Simulation summary

Within r2SCAN+rVV10, Sn3SbAs2 in Fmm2, #42 is found to have a bulk modulus B of 56 GPa.
Within HSEsol, indium vanadate-III is found to have a bulk modulus B of 93 GPa. When it is measured, the bulk modulus is 69 GPa (powder, synchrotron X-ray diffraction in a diamond-anvil cell).
AgWO4 in P-1, #2 was studied in r2SCAN+U, where its bulk modulus B equals 97 GPa.
Within r²SCAN, Y2Ga2Se in R-3m, #166 is found to have a bulk modulus B of 77 GPa.
Within r²SCAN, CaRu(PO4)2 in C2/m, #12 is found to have a bulk modulus B of 84 GPa.
La2Gd2Cu2TiO10 in P21/c, #14 was studied in r2SCAN+U, where its bulk modulus B equals 148 GPa.
Within r²SCAN, HfNiIrAl in F-43m, #216 is found to have a bulk modulus B of 202 GPa.
Within PBE, GdB6 in Pm-3m is found to have a bulk modulus B of 169 GPa. In experiments on GdB6 (Pm-3m), the bulk modulus is 190 GPa (single crystal, 298 K, X-ray compression).
Within r²SCAN, Ca3LaRh8 in R3m, #160 is found to have a bulk modulus B of 138 GPa.
Y3IrIn3Ge2 in P-62m, #189 was studied in r²SCAN, where its bulk modulus B equals 92 GPa.
MgPd4P2 in Cmmm, #65 was studied in r²SCAN, where its bulk modulus B equals 142 GPa.
Within r²SCAN, Ga2MoO6 in P42/mnm is found to have a bulk modulus B of 220 GPa.
K2LiAlP2 in Ibam, #72 was studied in r²SCAN, where its bulk modulus B equals 31 GPa.
Within r²SCAN, CaLaIn2 in Fm-3m, #225 is found to have a bulk modulus B of 45 GPa.
Rh5BeAl4 in P4/mmm, #123 was studied in r²SCAN, where its bulk modulus B equals 217 GPa.
CaAl2B2O7 in R32, #155 was studied in MACE-MPA-0 (machine-learned potential), where its bulk modulus B equals 99 GPa.
Ga3SiCN3 in Pm, #6 was studied in r²SCAN, where its bulk modulus B equals 205 GPa.
Within r²SCAN, Al2SSeTe in Cm (on the lattice of Ga2SSeTe) is found to have a bulk modulus B of 31 GPa.
ScNiAs in Pnma, #62 was studied in r²SCAN, where its bulk modulus B equals 138 GPa.
Within r²SCAN, TaRhPt in Imm2, #44 is found to have a bulk modulus B of 263 GPa.
In3GaSe4 in Cm, #8 was studied in PET-OMAD-S+D3(BJ) (machine-learned potential), where its bulk modulus B equals 35 GPa.
ZrTaSnTe6 in P3m1 was studied in rVV10, where its bulk modulus B equals 29 GPa.
Within r²SCAN, CaBe2Ge2-type CeIr2Si2 is found to have a bulk modulus B of 177 GPa.
Be2Ge2AsP3 in C2, #5 was studied in r²SCAN, where its bulk modulus B equals 87 GPa.
LiB2C5N in Pnma, #62 was studied in r²SCAN, where its bulk modulus B equals 131 GPa.
Within PBEsol, Nb2Rh in Fmmm, #69 is found to have a bulk modulus B of 215 GPa.
Within r²SCAN, Cu2ZnO4 in I41/a, #88 is found to have a bulk modulus B of 165 GPa.
Within r²SCAN, Fe8Sn2B3 in Pmmn, #59 is found to have a bulk modulus B of 152 GPa.
zinc thioaluminate in Cmc21, #36 was studied in r²SCAN, where its bulk modulus B equals 20 GPa.
Mn3Ru3ZnP4 in P-6m2, #187 was studied in r²SCAN, where its bulk modulus B equals 169 GPa.
IrSi2 in Cmce, #64 was studied in r²SCAN, where its bulk modulus B equals 214 GPa.
Within r2SCAN+rVV10, TbLu3Br6 in C2/m is found to have a bulk modulus B of 21 GPa.